DFT results

C<sub>2</sub>Ge<sub>2</sub>SnV<sub>3</sub> (Pmm2) was studied in hybrid DFT (HSE06) (remark: doubtful: the cell isn't fully relaxed), where its net moment equals 0.57 μB/atom. Within DFT (LDA), Co<sub>2</sub>Ga<sub>3</sub>Ir (P4/mmm) is found to have a net moment of 0.04 μB/atom. InO<sub>4</sub>W (P2<sub>1</sub>/c) was studied in r2SCAN+U, where its net moment equals 0.00 μB/atom. Within DFT (r2SCAN), K4OsO4 (I4/m) is found to have a net moment of 0.00 μB/atom. The (110) surface of FeIrTi<sub>2</sub> (P4/mmm) (4.2 Å film) was studied in DFT (r2SCAN) (remark: doubtful), where its net moment equals 0.09 μB/atom. B2 CoSi was studied in DFT (PBEsol), where its net moment equals 0.24 μB/atom. Fe<sub>2</sub>HgPd<sub>12</sub>Zn (I4/mmm) (spins alternating (101) planes) was studied in DFT (PBEsol), where its net moment equals 0.00 μB/atom. Au<sub>5</sub>Co (P4/mmm) (+1.5% biaxial strain in the (001) plane) was studied in DFT (PBEsol), where its net moment equals 0.29 μB/atom. Within DFT (r2SCAN), Au<sub>2</sub>GaSi<sub>2</sub> (C2/m) is found to have a net moment of 0.00 μB/atom. AlHf<sub>6</sub>P<sub>2</sub> (I4/mcm) was studied in r2SCAN+rVV10, where its net moment equals 0.00 μB/atom. Mn3Ga2Al2 (C2/m) was studied in DFT (r2SCAN), where its net moment equals 0.00 μB/atom. Measurements on Fe3Ge (Ni3Sn type (D019), P63/mmc) find a saturation moment per atom of 1.65 μB (extrapolated to 0 K). D019 Fe3Ge (P63/mmc) (spins up-up-down-down) was studied in mBEEF, where its net moment equals 0.00 μB/atom. Pd2Ni (P-3m1) was studied in DFT (r2SCAN), where its net moment equals 0.55 μB/atom. Within DFT (r2SCAN), Mn<sub>2</sub>NiPd<sub>9</sub> (P4/mmm) is found to have a net moment of 1.01 μB/atom. Within DFT (r2SCAN), LiYbW2O8 (P2/c) is found to have a net moment of 0.00 μB/atom. Within DFT (PBEsol), Ca<sub>2</sub>MgO<sub>6</sub>Rh (R-3) (remark: not the ground state) is found to have a net moment of 0.00 μB/atom. Within r2SCAN+rVV10, MoO2 (P21/c) is found to have a net moment of 0.00 μB/atom. cubic antiperovskite CuMn<sub>3</sub>N was studied in DFT (r2SCAN), where its net moment equals 2.14 μB/atom. CdAl2SnAs4 (Pmn21) was studied in r2SCAN+rVV10, where its net moment equals 0.00 μB/atom. AgSbTe (C2/m) was studied in r2SCAN+rVV10, where its net moment equals 0.00 μB/atom. NpS<sub>2</sub> (P4/nmm) was studied in DFT (LDA), where its net moment equals 1.16 μB/atom. Within vdW-DF2, Ni<sub>2</sub>Pd (P-3m1) is found to have a net moment of 0.49 μB/atom. Within r2SCAN+rVV10, Te<sub>4</sub>TiZn<sub>2</sub> (P4/mmm) is found to have a net moment of 0.10 μB/atom. Within DFT (r2SCAN), BaFeN<sub>3</sub> (Pmc2<sub>1</sub>) is found to have a net moment of 0.00 μB/atom. Experimentally, CuFeO2 (R-3m) has a saturation moment per atom of 1.25 μB (delafossite, rhombohedral, powder, in a saturating field, 8 K, pulsed-field magnetization). delafossite CuFeO<sub>2</sub> (R-3m) was studied in AM05 (remark: doubtful: it relaxed to a cell whose proportions differ from the given one's by over 8%), where its net moment equals 0.25 μB/atom. Ge<sub>2</sub>MnNa<sub>2</sub>Se<sub>6</sub> (I4/mcm) was studied in PBE+D3 (remark: D3 may have made this false; in its own antiferromagnetic order), where its net moment equals 0.00 μB/atom. PdCoNi6 (Pmm2) was studied in DFT (PBEsol), where its net moment equals 0.74 μB/atom. Within r2SCAN+rVV10, Ba<sub>2</sub>MnP<sub>2</sub> (Ibam) is found to have a net moment of 0.00 μB/atom. PbPaCl6 (P-31c) was studied in r2SCAN+rVV10, where its net moment equals 0.12 μB/atom. CuCeBr<sub>6</sub> (C2/m, #12) was studied in r2SCAN+rVV10, where its net moment equals 0.00 μB/atom. Within PBEsol+SOC, MoSe<sub>6</sub>TiV<sub>2</sub> (R3) (remark: doubtful) is found to have a net moment of 0.22 μB/atom. ZrTe2O8 (C2/c) was studied in DFT (r2SCAN), where its net moment equals 0.00 μB/atom.